{"compound": "ZrSi7", "space_group": "No. 225", "method": "GAM", "volume [Å³ per atom]": 13}
{"compound": "Zr2NiPd", "space_group": "No. 38", "method": "DFT-r2SCAN", "volume [Å³ per atom]": 18}
{"compound": "K4TeO5", "space_group": "No. 79", "method": "DFT-r2SCAN", "volume [Å³ per atom]": 18}
{"compound": "Hg2GaC", "space_group": "No. 14", "method": "DFT-r2SCAN", "volume [Å³ per atom]": 21}
{"compound": "Rh6Be5As", "space_group": "No. 65", "method": "DFT-r2SCAN", "volume [Å³ per atom]": 11}
{"compound": "LaCo4Ga", "space_group": "No. 65", "method": "SevenNet-l3i5 (machine-learned potential)", "remark": "doubtful: it relaxed to a cell whose proportions differ from the given one's by over 8%", "volume [Å³ per atom]": 15}
{"compound": "Zr2W3Si4", "space_group": "P21/c", "method": "DFT-r2SCAN", "volume [Å³ per atom]": 16}
{"compound": "MnCo3Pt2Ni2", "space_group": "No. 115", "system": "external pressure of 8 GPa", "method": "DFT-r2SCAN", "volume [Å³ per atom]": 12}
{"compound": "LaAuInGa2", "space_group": "No. 5", "method": "OFR2", "volume [Å³ per atom]": 22}
{"compound": "Pu3O8", "space_group": "No. 63", "method": "DFT-r2SCAN", "volume [Å³ per atom]": 15}
{"compound": "Pd2In3Bi", "space_group": "No. 42", "method": "DFT-PBEsol", "volume [Å³ per atom]": 21}
{"compound": "CuSbTe", "space_group": "No. 31", "method": "DFT-PBEsol", "volume [Å³ per atom]": 23}
{"compound": "Ta3C2", "space_group": "No. 148", "method": "DFT-r2SCAN", "volume [Å³ per atom]": 13}
{"compound": "Ga2S2Se", "space_group": "No. 109", "method": "PET-OMat-S (machine-learned potential)", "volume [Å³ per atom]": 26}
{"compound": "AlBN2", "space_group": "P3m1", "system": "at 6 GPa", "method": "DFT-r2SCAN", "volume [Å³ per atom]": 8}
{"compound": "TiPt4Al", "space_group": "No. 65", "system": "+3% isotropic strain within the (001) plane", "method": "DFT-r2SCAN", "volume [Å³ per atom]": 15}
{"compound": "HfWMn4", "space_group": "No. 216", "method": "DFT-r2SCAN", "volume [Å³ per atom]": 15}
{"compound": "Mn2Ga5", "space_group": "No. 127", "system": "+3.6% isotropic strain within the (110) plane", "measured": "unstrained Mn2Ga5 (P4/mbm): volume = 15.19 Å³/atom (293 K, diffraction)", "method": "DFT-r2SCAN", "remark": "doubtful", "volume [Å³ per atom]": 16}
{"compound": "Sc3C", "space_group": "No. 166", "method": "MACE-MPA-0 (machine-learned potential)", "volume [Å³ per atom]": 20}
{"compound": "K3Ta(O2)4", "space_group": "No. 121", "method": "DFT-r2SCAN", "volume [Å³ per atom]": 15}
{"compound": "C12N", "space_group": "No. 148", "method": "r²SCAN+rVV10", "volume [Å³ per atom]": 9}
{"compound": "Cs2CdF5", "space_group": "P4/mmm", "method": "DFT-r2SCAN", "volume [Å³ per atom]": 23}
{"compound": "GePbC", "space_group": "No. 119", "method": "PET-OMAD-S (machine-learned potential)", "volume [Å³ per atom]": 20}
{"compound": "NbRhS4", "space_group": "No. 31", "method": "r²SCAN+rVV10", "volume [Å³ per atom]": 19}
{"compound": "TiAg6Al5", "space_group": "No. 65", "system": "+1% isotropic strain within the (001) plane", "method": "SevenNet-0 (machine-learned potential)", "volume [Å³ per atom]": 17}
{"compound": "ZrInAl2", "space_group": "No. 119", "method": "DFT-r2SCAN", "volume [Å³ per atom]": 19}
{"compound": "YZr2Al6", "space_group": "No. 191", "method": "DFT-r2SCAN", "volume [Å³ per atom]": 19}
{"compound": "Sr2Mn2OTe2F2", "space_group": "No. 139", "system": "under uniaxial strain of -0.5% in the [110] direction", "method": "r²SCAN+rVV10", "volume [Å³ per atom]": 20}
{"compound": "hexagonal TaSi2", "measured": "volume = 14.47 Å³/atom (diffraction)", "method": "r²SCANh", "volume [Å³ per atom]": 14}
{"compound": "SrNi2SnSb", "space_group": "P4/nmm", "method": "DFT-r2SCAN", "volume [Å³ per atom]": 20}
{"compound": "HfSnO4", "space_group": "No. 65", "system": "external pressure of 7.5 GPa", "method": "DFT-r2SCAN", "volume [Å³ per atom]": 12}
{"compound": "CaRuO4", "space_group": "No. 141", "method": "DFT-r2SCAN", "volume [Å³ per atom]": 15}